First-principles data

formula & symmetry & system & theory & remark & result & experimental value \\
\hline
Li$_{4}$Ba$_{3}$Sb$_{4}$ & #71 & - & r²SCAN+rVV10 & - & formation energy -1.1 eV/atom & - \\
α-CaF$_{2}$ & - & H interstitial defect adjacent to an Y-for-Ca substitution & PBE0 & the host may rearrange around Y_Ca–H_i(-1); the host may rearrange around Y_Ca–H_i(-2) & transition level above valence band (-1/-2) 9.81 eV & - \\
BaMg$_{2}$Au & #63 & - & r²SCAN & - & quadrupole coupling size (Mg) 5.93 MHz; highest NQR line (Mg) 1.70 MHz & - \\
YbCN$_{3}$H$_{3}$ & #176 & - & r²SCAN & - & bulk over shear modulus 1.74; longitudinal sound speed 3.90 km/s; transverse sound speed 2.23 km/s; mean sound speed 2.47 km/s; Debye temperature 341 K; minimum lattice thermal conductivity 1.0 W/(m K) & - \\
C$_{9}$H$_{8}$ClN$_{9}$O$_{6}$ & #2 & - & r²SCAN+rVV10 & - & electrons per atom (filled shells, C 2p) 2.4; band centre from the valence band top (filled shells, C 2p) -5.57 eV; electrons per atom (filled shells, H 1s) 0.6; band centre from the valence band top (filled shells, H 1s) -7.00 eV; electrons per atom (filled shells, O 2p) 4.3; band centre from the valence band top (filled shells, O 2p) -4.00 eV & - \\
HfSe$_{2}$ & #164 & temperature: 600, bands: hse06, carriers: holes, doping: 19 & phonons at Γ and the response to a field (r²SCAN+rVV10) & - & static permittivity, as AMSET was given it 31.3; polar phonon's effective energy 26 meV & - \\
K$_{3}$Sc$_{4}$Te$_{8}$ & #166 & - & r²SCAN+rVV10 & - & density 4.58 g/cm³; energy above competing phases 47 meV/atom; cohesive energy 4.03 eV/atom; states at Fermi level 0.19 per eV per atom & - \\
Cd$_{2}$Mg$_{2}$SSe$_{3}$ & #38 & - & HSE06 & - & lowest optical phonon at the zone centre (negative if imaginary) 39.12 cm⁻¹ & - \\
Y$_{4}$Ni$_{3}$Al$_{16}$(203) surface & #123 & spin polarization neglected & r²SCAN & - & surface energy 1.4 J/m2 & - \\
Zr$_{2}$N$_{2}$Se & #194 & missing N atom & DD-RSH-CAM & further charges may be stable & transition level above valence band (+3/+2) 0.23 eV; transition level below conduction band (+3/+2) 0.97 eV; transition level above valence band (+2/+1) 0.50 eV; transition level below conduction band (+2/+1) 0.71 eV; transition level above valence band (+1/0) 1.19 eV; transition level below conduction band (+1/0) 0.01 eV & - \\
TlPbI$_{3}$ & #63 & - & r²SCAN0 & - & volume 42 Å³/atom & volume = 40.81 Å³/atom (diffraction) \\
KAuSn$_{3}$ & #107 & - & r²SCAN & - & mean interband ε2 from 800 to 2500 nm 27 & - \\